First-principles data

Zn3MgTe4 (space group I-42m) by r2SCAN+rVV10 → phonon free energy at 50 K 24 meV/atom, phonon free energy at 100 K 18 meV/atom, phonon free energy at 200 K -7 meV/atom, phonon free energy at 298 K -43 meV/atom, phonon free energy at 600 K -198 meV/atom, phonon free energy at 1000 K -463 meV/atom
LaSrF5 (space group C2/c) by r2SCAN meta-GGA → orientationally averaged electronic relative permittivity ε_r,∞ 2.436, isotropically averaged refractive index n(λ → ∞) 1.561
Zn2GeO4 (zinc germanate) (space group Cmmm) by HSE06 hybrid DFT → enthalpy of formation -1.56 eV per atom
In2O3 (space group C2/m) by r2SCAN+D3(BJ)-ATM (remark: doubtful: it includes the strain energy of another functional's geometry) → enthalpy of formation -1.79 eV per atom [measured: In2O3 (cubic, Ia-3): formation enthalpy = -925.79 kJ/mol (298.15 K)]
1L-WSTe/1L-PdSe2 by HSE06 with r2SCAN's spin-orbit shift → calculated energy gap of PdSe2 2.252 eV, calculated energy gap of WSTe 1.649 eV
CuAuGa4 (space group P4/mmm) by r2SCAN meta-GGA (remark: without LO-TO splitting) → highest Γ-point phonon frequency 218 cm⁻¹
orthorhombic perovskite magnesium titanate (space group Pnma) by vdW-DF2 → average volume per atom 10.4 Å^3/atom [measured: MgTiO3 (R-3): volume = 10.25 Å³/atom (diffraction)]
TaBa2O4 (space group P4/mmm) by r2SCAN meta-GGA → lowest of the three principal plasma energies 0.78 eV, principal plasma energy ratio ħω_p,mid/ħω_p,max 1, solar absorptance α_s (flat surface) 54 %, visible light transmittance of a film 10 nm thick 96 %, plasmonic figure of merit −ε′/ε″ at 633 nm 0.06, reflectance at 633 nm 22 %
Pb4ZrTi3O12 (PZT 25/75) (space group I4mm), Ti_{Zr} defect, defect formation energy minimized over growth conditions by r2SCAN with HSE06 band edges (remark: further charges may be stable; Its formation energy is below zero at every Fermi level, so either the crystal takes up this defect in bulk, or a competing phase that would limit it isn't listed) → formation energy E_f of the defect with charge -2 for a Fermi level at the top of the valence band 6.77 eV
TiAg3F7 (space group R3m), n-type conduction by r2SCAN + SOC → maximum power factor divided by relaxation time at 300 K 3.4 ×10¹⁰ W/(m K² s), maximum power factor divided by relaxation time at 600 K 9.0 ×10¹⁰ W/(m K² s), maximum power factor divided by relaxation time at 900 K 15 ×10¹⁰ W/(m K² s)
Ga4Co2Hf3 (space group P-6) by r2SCAN meta-GGA → net spin moment 0.00 μB per atom
Zn(NO3)2 (zinc nitrate) (space group R-3), n-type conduction by HSE06 + SOC (remark: The electrons are so heavy that they may hop rather than move in bands, which the calculation assumes) → maximum power factor divided by relaxation time at 300 K 8.4 ×10¹⁰ W/(m K² s), maximum power factor divided by relaxation time at 600 K 9.1 ×10¹⁰ W/(m K² s), maximum power factor divided by relaxation time at 900 K 9.4 ×10¹⁰ W/(m K² s)
amorphous Fe75B20W5 by r2SCAN meta-GGA (remark: a learned potential made the glass) → harmonic phonon specific heat at 100 K 0.206 J g⁻¹ K⁻¹, harmonic phonon specific heat at 150 K 0.294 J g⁻¹ K⁻¹, harmonic phonon specific heat at 200 K 0.347 J g⁻¹ K⁻¹, harmonic phonon specific heat at 250 K 0.380 J g⁻¹ K⁻¹, harmonic phonon specific heat at 300 K 0.402 J g⁻¹ K⁻¹, harmonic phonon specific heat at 400 K 0.428 J g⁻¹ K⁻¹
SnRhS (space group P21/c), 600 K by r2SCAN meta-GGA → cubic force at classical thermal amplitudes (% of harmonic) 22, percentage share of four-phonon interactions in the scattering of heat-conducting phonons 5, percentage contribution of tunneling to thermal conductivity 2
CrC3N3H6S6 (space group R-3) by r2SCAN+rVV10 → average volume per atom 14.8 Å^3/atom
Sc4Se5S (space group C2/m) by HSE06 + SOC → σ/τ at zero doping and T = 300 K 0.00097 ×10¹⁸ per Ω m s, σ/τ at zero doping and T = 600 K 0.12 ×10¹⁸ per Ω m s, σ/τ at zero doping and T = 900 K 0.78 ×10¹⁸ per Ω m s
Cd3PbS4 (space group Pm), biaxially strained by +0.75% in the (001) plane by TM (remark: doubtful: it relaxed to a cell whose proportions differ from the given one's by over 8%) → hole effective mass m_h* harmonically averaged over directions 0.979 mₑ, strain-induced change in total energy 0.584 meV/atom, direction-averaged in-plane stress σ_ip (positive for tension) 0.558 GPa
K3ScB2O6 (space group P-3m1) by r2SCAN meta-GGA → K 3p orbital occupancy per atom 5.9, occupied K 3p band center relative to the valence band maximum -12.48 eV, Sc 3d orbital occupancy per atom 1.2, occupied Sc 3d band center relative to the valence band maximum -3.36 eV, B 2p orbital occupancy per atom 1.1, occupied B 2p band center relative to the valence band maximum -4.40 eV
maricite-type VMgAgO4(101) surface, outermost layer O (out of Ag2VO), subsurface 2 O, Ag2V (out of Ag2VO) and V, from the bulk band edges by HSE06 hybrid DFT → surface ionisation energy 8.07 eV
CuLiI2 (space group I-42d) by r2SCAN+rVV10 shifted to the HSE06 gap → direct absorption edge (α = 1 μm⁻¹) 3.85 eV, calculated absorption onset energy minus bandgap 0.06 eV, direct absorption edge (α = 10 μm⁻¹) 4.80 eV, direct contribution to the absorption coefficient at 589 nm 0.00 per μm, ideal solar cell efficiency η (thickness L = 0.5 μm, direct absorption) 0.2 %
NiSb in contact with 6H-SiC(000-1) by r2SCAN meta-GGA → areal energy density of the interface 1.51 J/m2
Os2Mg4LiH13 (space group P63/mmc), Mg_{Li} defect by HSE06 hybrid DFT (remark: further charges may be stable) → (+/0) defect level above the top of the valence band 4.19 eV, (+/0) defect level below the bottom of the conduction band 0.40 eV
C22H28MnN4O6 (space group P-1) by r2SCAN+rVV10 → elastic constant C45 2.1 GPa, elastic constant C46 -1.1 GPa, elastic constant C56 0.1 GPa
IrSbSe (space group P21/c) by HSE06 hybrid DFT → calculated E_g (direct) 1.44 eV, calculated band-gap energy (incl. SOC) 0.86 eV, calculated minimum vertical band gap in the presence of SOC 1.32 eV
Ca3SrO4 (space group R-3m) by r2SCAN, quasi-harmonic to first order → mean linear thermal expansion coefficient at 300 K from r2SCAN 12.41 ×10⁻⁶ K⁻¹, r2SCAN average linear TEC in the range 300–1000 K 13.7 ×10⁻⁶ K⁻¹, r2SCAN Grüneisen parameter γ at 300 K 1.64, isochoric temperature derivative of pressure at 300 K from r2SCAN 3.97 MPa/K
B2 rhodium aluminide (space group Pm-3m), biaxially strained by +1% in the (111) plane by r2SCAN meta-GGA → N(E) within ~0.2 eV of E_F 0.271 states/eV per atom, Fermi velocity averaged over the Fermi surface 5.733 10⁵ m/s, strain-induced change in total energy 3.333 meV/atom, direction-averaged in-plane stress σ_ip (positive for tension) 3.962 GPa
ZnScGaO4 (space group R3m) by r2SCAN meta-GGA → elastic constant C11 286 GPa, elastic constant C12 148 GPa, elastic constant C13 131 GPa, elastic constant C33 284 GPa, elastic constant C44 65.0 GPa, elastic constant C14 -7.7 GPa
RhCo3S6 (space group R-3) by r2SCAN meta-GGA → Co 3d orbital occupancy per atom 7.7, occupied Co 3d band center relative to the valence band maximum -1.84 eV, Rh 4d orbital occupancy per atom 7.9, occupied Rh 4d band center relative to the valence band maximum -2.91 eV, S 3p orbital occupancy per atom 4.5, occupied S 3p band center relative to the valence band maximum -3.96 eV
Ga5CuMg (space group P4/mmm) by r2SCAN meta-GGA → absorptive part of the interband relative permittivity at 3 eV 9.9, absorptive part of the interband relative permittivity at 5 eV 3.2
Al40O60 glass, Li_{i} defect, ⟨…⟩ over sites by r2SCAN meta-GGA (remark: the same calculation in HSE06 failed its lab check; a learned potential made the glass) → (+/0) defect level above the top of the valence band 4.35 eV
Al7Ga4La3 (space group C2/m), neutral v_{Ga} defect, Wyckoff position 4i (0.13, 0, 0.86), Ga-rich limit by r2SCAN meta-GGA (remark: ends as Al on Ga's site beside a vacancy of Al) → formation enthalpy 0.90 eV
CuPd2Ba8 (space group C2/m) by r2SCAN+rVV10 → net spin moment 0.04 μB per atom